{"formula": "marcasite FeS2", "xc": "PET-OMAD-S (machine-learned potential)", "mean linear thermal expansion coefficient at 300 K [10⁻⁶/K]": 7.508, "mean Grüneisen parameter at 300 K": 1.404, "heat capacity at constant pressure at 300 K [J/(mol K)]": 61.80, "entropy at 298.15 K [J/(mol K)]": 52.65, "experiment": "heat capacity = 62 J/(mol K) (marcasite), standard entropy = 53.9 J/(mol K) (marcasite, 298 K); FeS2 (Pa-3): Grüneisen parameter = 1.47 (derived from expansion, compressibility and heat capacity); FeS2 (pyrite, Pa-3): linear thermal expansion coefficient = 9.25 10⁻⁶/K"}
{"formula": "LiBi2", "sg": "P4/mmm", "case": "temperature: 300", "xc": "PET-OMAD, anharmonic (SCPH), at 300 K (on a structure that the potential relaxed and DFT didn't)", "volume at 300 K by SCPH in a learned potential [Å³ per atom]": 27.06, "vibrational entropy at 300 K by SCPH in a learned potential [J/(mol K)]": 141.3}
{"formula": "SbTeBr", "sg": "Pnma, orthorhombic", "xc": "a learned potential, harmonic, at constant volume, on a structure that the potential relaxed and DFT didn't", "harmonic heat capacity at 298 K by a learned potential [J/(mol K)]": 73.2}
{"formula": "Al", "sg": "Fm-3m", "xc": "PET-OMAD-S (machine-learned potential)", "mean linear thermal expansion coefficient at 300 K [10⁻⁶/K]": 17.59, "mean Grüneisen parameter at 300 K": 1.842, "heat capacity at constant pressure at 300 K [J/(mol K)]": 23.43, "entropy at 298.15 K [J/(mol K)]": 26.48, "experiment": "linear thermal expansion coefficient = 23.9 10⁻⁶/K (298 to 373 K), Grüneisen parameter = 2.17 (298 K, from thermal expansion data), heat capacity = 24.3 J/(mol K) (at STP), standard entropy = 28.33 J/(mol K) (298.15 K)"}
{"formula": "Ra2CaMoO6", "sg": "Fm-3m, cubic", "xc": "PBEsol, harmonic", "ratio of the lowest phonon gap's upper edge to its lower (1 if there is no gap) by PBEsol": 1.03, "zero-point energy by PBEsol [meV per atom]": 52.5, "vibrational entropy at 298 K by PBEsol [J/(mol K)]": 267, "harmonic heat capacity at 298 K by PBEsol [J/(mol K)]": 207}
{"formula": "Cr", "sg": "Im-3m", "xc": "PET-OMAD-S (machine-learned potential)", "mean linear thermal expansion coefficient at 300 K [10⁻⁶/K]": 8.617, "mean Grüneisen parameter at 300 K": 1.925, "heat capacity at constant pressure at 300 K [J/(mol K)]": 22.49, "entropy at 298.15 K [J/(mol K)]": 23.02, "experiment": "linear thermal expansion coefficient = 6.5 10⁻⁶/K (bcc, 298 K, approximate), Grüneisen parameter = 0.9 (298 K, heat capacity taken from Debye model, expansion and bulk modulus), heat capacity = 23.35 J/(mol K) (A2 (bcc), 298 K), standard entropy = 23.77 J/(mol K)"}
{"formula": "B6Sb5As", "sg": "Cm, monoclinic", "xc": "PET-OMAD-S (machine-learned potential)", "mean linear thermal expansion coefficient at 300 K [10⁻⁶/K]": 4.428, "mean Grüneisen parameter at 300 K": 0.765, "heat capacity at constant pressure at 300 K [J/(mol K)]": 224.9, "entropy at 298.15 K [J/(mol K)]": 251.2}
{"formula": "TlYTe2", "sg": "R-3m, rhombohedral", "xc": "DFT-PBEsol", "entropy at 298.15 K [J/(mol K)]": 198.16}
{"formula": "Ra2AcNbO6", "sg": "C2/m", "xc": "PBEsol, harmonic", "ratio of the lowest phonon gap's upper edge to its lower (1 if there is no gap) by PBEsol": 1.13, "zero-point energy by PBEsol [meV per atom]": 45.1, "vibrational entropy at 298 K by PBEsol [J/(mol K)]": 309}
{"formula": "YNi2In", "sg": "Fm-3m, cubic", "xc": "a learned potential, harmonic, on a structure that the potential relaxed and DFT didn't", "ratio of the lowest phonon gap's upper edge to its lower (1 if there is no gap) by a learned potential": 1.18, "zero-point energy by a learned potential [meV per atom]": 25.1, "vibrational entropy at 298 K by a learned potential [J/(mol K)]": 151.2}
{"formula": "Pa3Co3Sb4", "sg": "I-43d, cubic", "case": "element: Sb", "xc": "r2SCAN, harmonic", "ratio of the lowest phonon gap's upper edge to its lower (1 if there is no gap) by r2SCAN": 1.11, "zero-point energy by r2SCAN [meV per atom]": 26.1, "vibrational entropy at 298 K by r2SCAN [J/(mol K)]": 372, "mean frequency of Sb's vibrations by r2SCAN [cm⁻¹]": 147, "mean force constant of Sb by r2SCAN [N/m]": 168, "root-mean-square displacement of Sb along one axis at 0 K by r2SCAN [Å]": 0.033}
{"formula": "CuAu-I ordered In0.5Ga0.5As", "xc": "DFT-PBEsol", "lowest optical phonon at the zone centre (negative if imaginary) [cm⁻¹]": 57.35, "mean linear thermal expansion coefficient at 300 K [10⁻⁶/K]": 5.683, "mean Grüneisen parameter at 300 K": 0.676, "heat capacity at constant pressure at 300 K [J/(mol K)]": 47.30, "entropy at 298.15 K [J/(mol K)]": 72.82}
{"formula": "PbF2", "sg": "Fm-3m, cubic", "xc": "DFT-PBEsol", "lowest optical phonon at the zone centre (negative if imaginary) [cm⁻¹]": 113.7, "mean linear thermal expansion coefficient at 300 K [10⁻⁶/K]": 25.85, "mean Grüneisen parameter at 300 K": 2.612, "heat capacity at constant pressure at 300 K [J/(mol K)]": 75.12, "entropy at 298.15 K [J/(mol K)]": 110.67, "experiment": "linear thermal expansion coefficient = 29 10⁻⁶/K (cubic, single crystal), Grüneisen parameter = 2.08 (fluorite, thermal expansion data), heat capacity = 74.27 J/(mol K) (beta, 298.15 K), standard entropy = 114.4 J/(mol K) (β, 298.15 K)"}
{"formula": "rock-salt ZrN", "xc": "PBEsol, harmonic", "ratio of the lowest phonon gap's upper edge to its lower (1 if there is no gap) by PBEsol": 1.87, "zero-point energy by PBEsol [meV per atom]": 62.9, "vibrational entropy at 298 K by PBEsol [J/(mol K)]": 37.8, "experiment": "standard entropy = 9.23 cal/(mol K) (298 K)"}
{"formula": "ZnV2O6", "sg": "Pbcn, orthorhombic", "xc": "a learned potential, quasi-harmonic to first order, at constant pressure, on a structure that the potential relaxed and DFT didn't", "heat capacity at constant pressure at 300 K by a learned potential [J/(mol K)]": 165.6}
{"formula": "zinc-blende GaSb", "sg": "F-43m", "xc": "DFT-PBEsol", "mean linear thermal expansion coefficient at 300 K [10⁻⁶/K]": 6.530, "mean Grüneisen parameter at 300 K": 0.734, "heat capacity at constant pressure at 300 K [J/(mol K)]": 47.80, "entropy at 298.15 K [J/(mol K)]": 77.36, "experiment": "linear thermal expansion coefficient = 6.9 10⁻⁶/K (zincblende, 300 K), Grüneisen parameter = 0.75 (high-temperature value, thermal expansion), heat capacity = 11.6 cal/(mol K) (298 K, calorimetry), standard entropy = 76.1 J/(mol K) (298 K)"}
{"formula": "rock-salt CsCl", "xc": "DFT (LDA)", "mean linear thermal expansion coefficient at 300 K [10⁻⁶/K]": 26.38, "mean Grüneisen parameter at 300 K": 1.458, "heat capacity at constant pressure at 300 K [J/(mol K)]": 50.74, "entropy at 298.15 K [J/(mol K)]": 99.92, "experiment": "CsCl (CsCl type, Pm-3m): linear thermal expansion coefficient = 53 10⁻⁶/K (313 K); CsCl (Pm-3m): Grüneisen parameter = 1.97 (at normal volume (V/V0 = 1)), heat capacity = 12.6 cal/(mol K) (298 K), standard entropy = 101.17 J/(mol K) (298 K)"}
{"formula": "GaAl2N3", "sg": "P3m1, trigonal", "xc": "PET-OMAD-S (machine-learned potential)", "lowest optical phonon at the zone centre (negative if imaginary) [cm⁻¹]": 144.0, "mean linear thermal expansion coefficient at 300 K [10⁻⁶/K]": 3.415, "thermal expansion coefficient across the c axis at 300 K [10⁻⁶/K]": 3.340, "thermal expansion coefficient along the c axis at 300 K [10⁻⁶/K]": 3.565, "mean Grüneisen parameter at 300 K": 0.777, "heat capacity at constant pressure at 300 K [J/(mol K)]": 97.86}
{"formula": "stishovite (SiO2)", "sg": "P4_2/mnm, tetragonal", "xc": "DFT-PBEsol", "lowest optical phonon at the zone centre (negative if imaginary) [cm⁻¹]": 216.7, "mean linear thermal expansion coefficient at 300 K [10⁻⁶/K]": 4.112, "thermal expansion coefficient across the c axis at 300 K [10⁻⁶/K]": 5.193, "thermal expansion coefficient along the c axis at 300 K [10⁻⁶/K]": 1.951, "mean Grüneisen parameter at 300 K": 1.196, "heat capacity at constant pressure at 300 K [J/(mol K)]": 42.39, "experiment": "linear thermal expansion coefficient = 8 10⁻⁶/K (stishovite, along a, 291 to 773 K), linear thermal expansion coefficient = 4.1 10⁻⁶/K (stishovite, along c, 298 to 673 K), Grüneisen parameter = 1.273 (stishovite, single crystal, 298 K, Hill average from single-crystal constants, Brillouin scattering), heat capacity = 42.2 J/(mol K) (stishovite, 298 K, assessed from experimental data)"}
{"formula": "Heusler Ni2HfAl", "sg": "Fm-3m", "xc": "PBEsol, quasi-harmonic to first order, at constant pressure", "heat capacity at constant pressure at 300 K by PBEsol [J/(mol K)]": 97.2}
{"formula": "SrNi3O6", "sg": "Cmcm, orthorhombic", "case": "element: Ni", "xc": "a learned potential, harmonic, on a structure that the potential relaxed and DFT didn't", "ratio of the lowest phonon gap's upper edge to its lower (1 if there is no gap) by a learned potential": 1.02, "zero-point energy by a learned potential [meV per atom]": 74.6, "vibrational entropy at 298 K by a learned potential [J/(mol K)]": 160, "mean frequency of Ni's vibrations by a learned potential [cm⁻¹]": 327, "root-mean-square displacement of Ni along one axis at 298 K by a learned potential [Å]": 0.060}
{"formula": "B2 NiAl", "sg": "Pm-3m, cubic", "xc": "DFT-PBE", "mean linear thermal expansion coefficient at 300 K [10⁻⁶/K]": 12.83, "mean Grüneisen parameter at 300 K": 1.967, "heat capacity at constant pressure at 300 K [J/(mol K)]": 46.48, "entropy at 298.15 K [J/(mol K)]": 53.50, "experiment": "linear thermal expansion coefficient = 15.1 10⁻⁶/K (B2 (CsCl type)), heat capacity = 45.9 J/(mol K) (300 K), standard entropy = 12.93 cal/(mol K) (CsCl type, 298 K)"}
{"formula": "Tm3ScNi8Sn4", "sg": "P-6m2, hexagonal", "xc": "r2SCAN, quasi-harmonic to first order, at constant pressure, with the electrons' part, if any", "heat capacity at constant pressure at 300 K by r2SCAN [J/(mol K)]": 394}
{"formula": "NaInSnTe4", "sg": "I-4, tetragonal", "case": "element: In", "xc": "PET-OMAD, harmonic (on a structure that the potential relaxed and DFT didn't)", "ratio of the lowest phonon gap's upper edge to its lower (1 if there is no gap) by a learned potential": 1.22, "zero-point energy by a learned potential [meV per atom]": 19.2, "vibrational entropy at 298 K by a learned potential [J/(mol K)]": 340.2, "harmonic heat capacity at 298 K by a learned potential [J/(mol K)]": 170.1, "mean frequency of In's vibrations by a learned potential [cm⁻¹]": 108}